Calculated properties

In experiments on TiB2 (P6/mmm), the bulk modulus is 247.5 GPa. Within PBE0, AlB2-type TiB2 (P6/mmm) is found to have a bulk elastic modulus of 276 GPa.

Within r2SCAN, Co₅B₂P (I4/mcm) is found to have an imaginary part of the dielectric constant due to interband transitions at 3 eV of 12 and an imaginary part of the dielectric constant due to interband transitions at 5 eV of 9.1.

Within rev-vdW-DF2, ordered CdHf₀.₅Zr₀.₅N₂ (P2/m) (remark: doubtful) is found to have a directionally averaged hole effective mass (harmonic mean) of 0.609 m_e.

Sr2Cu2ZnO2S2 (I4/mmm) was studied in r²SCAN + spin-orbit coupling, where its Seebeck coefficient S_a of the undoped material at 900 K equals -193 μV K⁻¹ and its thermoelectric power of the undoped crystal parallel to the c axis at 900 K equals -810 μV K⁻¹.

Within r²SCAN+rVV10, Bi₄SnTe₇ (P3̄m1) is found to have a largest eigenvalue of κ_lat (r2SCAN, phonon BTE, T = 300 K) of 1.66 W m-1 K-1.

Within r2SCAN, Cs2C2O4 (P21/c) is found to have a bulk elastic modulus of 24 GPa.

Within r2SCAN, LaZnSnH (P4/nmm) is found to have a per-atom electron population of the occupied La(5d) states of 2.1, an occupied La 5d band centre relative to E_F of -3.25 eV, a per-atom electron population of the occupied La(4f) states of 0.2, an occupied La 4f band centre relative to E_F of -1.89 eV, a per-atom electron population of the occupied Zn(3d) states of 10 and an occupied Zn 3d band centre relative to E_F of -7.97 eV.

Within r2SCAN, Sc₄Rh₂PdSn (R3̄m) is found to have a partial DOS of Sc 3d states at E_F per eV and Sc atom of 0.46, a partial DOS of Rh 4d states at E_F per eV and Rh atom of 0.48, a partial DOS of Pd 4d states at E_F per eV and Pd atom of 0.24, a partial DOS of Sn 5s states at E_F per eV and Sn atom of 0.031 and a partial DOS of Sn 5p states at E_F per eV and Sn atom of 0.29.

Within r2SCAN, Sc₅Ga₂Bi₂ (Cmce) is found to have a volume of 23 Å^3/atom.

aluminum antimonate (Cmmm) was studied in r2SCAN, where its B/G equals 1.68, its longitudinal sound velocity equals 8.38 km s⁻¹, its shear wave velocity equals 4.83 km s⁻¹, its average acoustic velocity equals 5.36 km s⁻¹, its T_D equals 736 K and its minimum lattice thermal conductivity equals 2.1 W m-1 K-1.

Within HSE06, chalcopyrite CuGaTe2 (I-42d) (+0.75% uniaxial strain along [001]) is found to have a min. optical phonon freq. at Γ (imag. as negative) of 57.90 cm⁻¹.

ZrAu₄ (I4/m) ((001) biaxial strain, ε = +2%) was studied in PBEsol, where its mean density of states in a window of roughly ±0.2 eV centred on E_F equals 0.345 states/eV per atom, its strain energy equals 4.048 meV per atom and its average in-plane stress (tensile positive) equals 1.726 GPa.

Within HSE06, PbAmI₄ (C2/m) is found to have a calculated electronic band gap of 1.8 eV.

Zn₂PI (I4̄2d) was studied in r²SCAN's bands fitted to HSE06's (with spin-orbit coupling), where its electronic band gap used (HSE06 hybrid functional, spin-orbit effects included) equals 2.60 eV.

Within r2SCAN, Ca₃Pd₂Au₉ (Immm) is found to have an absorptive part ε_2 of the interband dielectric function averaged from 800 to 2500 nm of 33.

Within r²SCAN+rVV10, C₈H₇ClO₂S (P2₁/c) is found to have a V_zz(S) of -25.2 ×10²¹ V/m², a S-site field-gradient asymmetry parameter of 0.72, a S quadrupolar coupling constant C_Q (absolute value) of 42.3 MHz, a highest-frequency S NQR line of 22.9 MHz, a V_zz(Cl) of 34.9 ×10²¹ V/m² and a Cl-site field-gradient asymmetry parameter of 0.11.